Computed values

- cesium terbium sulfide (CsTbS2) [No. 166]: r2SCAN+rVV10 (remark: 4f levels left out) energy above hull (E_hull) 0.0 meV per atom, D_calc 5.13 g/cm^3
- yttrium arsenide (Y4As3) [No. 166]: r2SCAN+D4 largest site-resolved magnetic moment 0.06 μB, magnetization 0.00 T, abs((N_↑ − N_↓)/(N_↑ + N_↓)) at EF 0.00 %, FM stabilisation energy against the most favourable competing order -5 meV per magnetic atom
- B4P3Sb [No. 156]: PBEsol+D3(BJ) computed band gap Eg 0.0 eV
- Ti-Nb compound Ti3Nb [No. 38], (010)-oriented surface, 6.3 Å film: r2SCAN DOS near EF (about ±0.2 eV) 1.655 states/eV per atom
- rubidium platinum carbide (Rb2PtC2) [No. 164], (21-30)-oriented surface, terminated by Rb over PtC2: r2SCAN computed surface band gap 0.42 eV
- CaCdSn [P-62m]: r2SCAN + spin-orbit coupling (remark: The undoped crystal's own electrons and holes change the coefficient by 10 μV/K or more up to 10²⁰ per cm³ at 300 K, up to 10²⁰ at 600 K and up to 10²⁰ at 900 K, and the second set's often at heavier doping and lower temperature too. Those values, of which some even have their sign reversed, hang on the overlap, and on giving electrons and holes the same relaxation time. r2SCAN can close a real gap. HSE06 gives these bands no gap) σ/τ (undoped, 300 K) 33 ×10¹⁸ per Ω m s, σ/τ (undoped, 600 K) 37 ×10¹⁸ per Ω m s, σ/τ (undoped, 900 K) 42 ×10¹⁸ per Ω m s
- InAl3Te4 [P63mc]: r2SCAN + spin-orbit coupling (remark: The undoped crystal's own electrons and holes change the coefficient by 10 μV/K or more up to 10¹⁸ per cm³ at 900 K, and the second set's often at heavier doping and lower temperature too. Those values hang on the gap, and on giving electrons and holes the same relaxation time. r2SCAN usually makes a gap too narrow. HSE06 gives these bands a gap of 1.27 eV) thermopower of the undoped material at 600 K assuming DOS-proportional scattering 628 μV/K, thermopower of the undoped material at 900 K assuming DOS-proportional scattering 421 μV/K
- monoclinic zirconium(IV) oxide, Hf-for-Zr substitution complexed with a Zr monovacancy (Hf_Zr–V_Zr): PBE0 (remark: the host may rearrange around Hf_Zr–v_Zr(0); the host may rearrange around Hf_Zr–v_Zr(-1); Hf_Zr–v_Zr can rearrange into a lower defect) acceptor ionization energy (0/−) 2.33 eV
- hafnium zirconate (HfZrO4) [No. 7], Ga-for-Hf substitution complexed with a W-for-Hf substitution (Ga_Hf–W_Hf), an ordered alloy: HSE06 (remark: some electrons of Ga_Hf–W_Hf(-7) may be the host's own; Ga_Hf–W_Hf(-7) may not be converged; the host may rearrange around Ga_Hf–W_Hf(-7); a level of Ga_Hf–W_Hf may be missing) metastable (6−/7−) CTL above the VBM 5.34 eV, metastable (6−/7−) CTL below the CBM 0.24 eV
- SnPb4SeTe4 [No. 139]: LDA (remark: doubtful: it includes the strain energy of another functional's geometry) formation energy -0.4 eV/atom
- BiCoO(PO4) [No. 14], at 600 K: r2SCAN+U percentage ratio of third-order to harmonic forces under classical thermal sampling 19, percentage of the inverse lifetime of heat-carrying phonons due to four-phonon collisions 18, Wigner coherence term as a percentage of total κL 39
- wurtzite GaAs [P63mc]: r2SCAN mean αL (100 K) 2.9 ×10⁻⁶ K⁻¹, mean αL (200 K) 5.7 ×10⁻⁶ K⁻¹, mean αL (300 K) 6.5 ×10⁻⁶ K⁻¹, mean αL (400 K) 6.8 ×10⁻⁶ K⁻¹, mean αL (500 K) 7.0 ×10⁻⁶ K⁻¹, mean αL (700 K) 7.1 ×10⁻⁶ K⁻¹; vs measured: GaAs (F-43m): linear thermal expansion coefficient 6 10⁻⁶/K (approximate)
- barium strontium telluride (BaSr4Te5) [No. 139]: r2SCAN shifted to the HSE06 gap + spin-orbit coupling static index of refraction (electronic only) 2.33, electronic dielectric constant 5.43, refractive index at 589 nm 2.52, long-wavelength birefringence 0.001, birefringence value (Δn) at λ = 589 nm 0.006, energy at which direct absorption first reaches 1 per micrometre 2.70 eV
- barium zinc sulfide (BaZn4S5) [No. 198]: HSE06 computed band gap Eg 3.1 eV
- MgZn2TeO6 [No. 15]: r2SCAN F_vib including zero-point energy at 50 K 69 meV per atom, F_vib including zero-point energy at 100 K 68 meV per atom, F_vib including zero-point energy at 200 K 59 meV per atom, F_vib including zero-point energy at 298 K 42 meV per atom, F_vib including zero-point energy at 600 K -43 meV per atom, F_vib including zero-point energy at 1000 K -210 meV per atom
- magnesium cadmium telluride (MgCd3Te4) [No. 215]: r2SCAN+rVV10 shifted to the HSE06 gap static index of refraction (electronic only) 2.56, electronic dielectric constant 6.56, refractive index at 589 nm 2.92, energy at which direct absorption first reaches 1 per micrometre 2.02 eV, computed offset of the absorption onset above the band gap 0.03 eV, energy at which direct absorption first reaches 10 per micrometre 3.14 eV
- CsICl2(0001) on a MoSe2(0001) substrate: r2SCAN+rVV10 ideal work of separation (W_sep) 0.17 J/m2, smallest cross-interface atomic separation 3.27 Å, interface dipole 0.13 eV
- Mg-Ni-Al compound MgNi2Al3 [No. 123]: r2SCAN ε2 at 0.5 eV excluding the intraband (Drude) term 58, ε2 at 0.75 eV excluding the intraband (Drude) term 32, ε2 at 1 eV excluding the intraband (Drude) term 30, ε2 at 1.25 eV excluding the intraband (Drude) term 26, ε2 at 1.5 eV excluding the intraband (Drude) term 27, ε2 at 2 eV excluding the intraband (Drude) term 15
- LiSbS2 [No. 15], conduction electrons: HSE06 + spin-orbit coupling maximum power factor per unit relaxation time (PF/τ) at 300 K 20 ×10¹⁰ W/(m K² s), maximum power factor per unit relaxation time (PF/τ) at 600 K 55 ×10¹⁰ W/(m K² s), maximum power factor per unit relaxation time (PF/τ) at 900 K 95 ×10¹⁰ W/(m K² s)
- yttrium zinc selenide (Y4ZnSe3) [No. 139]: r2SCAN electric field gradient (EFG) Vzz at zinc nuclei 1.54 ×10²¹ V/m², EFG asymmetry (Zn) 0.00, absolute value of the nuclear quadrupole coupling constant of zinc 4.53 MHz, highest Zn NQR frequency 1.36 MHz
- Ba4BiAsO [No. 107]: r2SCAN+rVV10 and r2SCAN (remark: signs depend on the cell's orientation) piezoelectric coefficient e15 0.08 C/m2, piezoelectric coefficient e31 -0.04 C/m2, piezoelectric coefficient e33 0.31 C/m2
- niobium(II) oxide (NbO) [No. 187]: PBEsol+DMFT largest local d moment surviving at long times in the paramagnet 0.094 μB, maximum instantaneous local moment of a d shell 1.551 μB, quasi-particle mass in units of the bare band mass 1.120
- Ni-Ir compound Ni2Ir [No. 63], (151)-oriented surface: r2SCAN+rVV10 work function 5.0 eV
- calcium magnesium chromium nitride (CaMg2CrN4) [No. 31]: r2SCAN root-mean-square displacement of chromium atoms along a at 298 K 0.060 Å, square root of the b-axis mean-square displacement of Cr at 298 K 0.064 Å, root mean square atomic displacement (Cr, ∥ c, 298 K) 0.065 Å, root-mean-square displacement of nitrogen atoms along a at 298 K 0.082 Å, square root of the b-axis mean-square displacement of N at 298 K 0.086 Å, root mean square atomic displacement (N, ∥ c, 298 K) 0.090 Å
- magnesium zinc telluride (MgZn5Te6) [No. 25]: PET-OMAD-S+D3(BJ) (machine-learned potential) (remark: without LO-TO splitting) top zone-centre optical mode 285 cm^-1
- calcium ruthenium nitride (Ca7RuN6) [No. 60]: r2SCAN shifted to the HSE06 gap computed offset of the absorption onset above the band gap 0.03 eV, energy at which direct absorption first reaches 10 per micrometre 1.31 eV, optical absorption coefficient for vertical transitions at a wavelength of 589 nm 19 per μm, η_max of an ideal 0.5 μm thick solar cell (direct transitions only) 32.1 %
- lanthanum copper oxide (LaCuO3) [No. 167], +2% uniaxial strain along [11-20]: r2SCAN DOS near EF (about ±0.2 eV) 0.250 states/eV per atom, E(ε) − E(0) 2.067 meV per atom, uniaxial stress σ (positive in tension) 3.223 GPa
- magnesium iron germanide (MgFe6Ge6) [No. 191]: r2SCAN largest spin magnetic moment in an atom-centered sphere 2.49 μB, stabilization energy of the best altermagnetic state over the best competing magnetic state -291 meV per magnetic atom; vs measured: ordered moment 1.59 μB (for Fe, powder neutron diffraction)
- sodium strontium indium fluoride (NaSrInF6) [No. 149]: HSE06 atomic volume 16 Å³ per atom
- Mn-Pt-Pd-Ni compound Mn6Pt2PdNi [No. 99]: PBEsol (remark: doubtful) magnetic moment 1.8 μB per atom
- Sr(OH)Cl·4H2O [P-1], electrons: r2SCAN + spin-orbit coupling Seebeck coefficient at 300 K and a carrier concentration of 1e+18 cm⁻³ -408 μV/K, Seebeck coefficient at 300 K and a carrier concentration of 1e+19 cm⁻³ -217 μV/K, Seebeck coefficient at 300 K and a carrier concentration of 1e+20 cm⁻³ -71 μV/K
- potassium yttrium neptunium oxide (K2Y2NpO6) [No. 12]: r2SCAN shifted to the HSE06 gap energy at which direct absorption first reaches 1 per micrometre 4.68 eV, computed offset of the absorption onset above the band gap 1.07 eV, energy at which direct absorption first reaches 10 per micrometre 6.69 eV, optical absorption coefficient for vertical transitions at a wavelength of 589 nm 0.00 per μm, η_max of an ideal 0.5 μm thick solar cell (direct transitions only) 0.1 %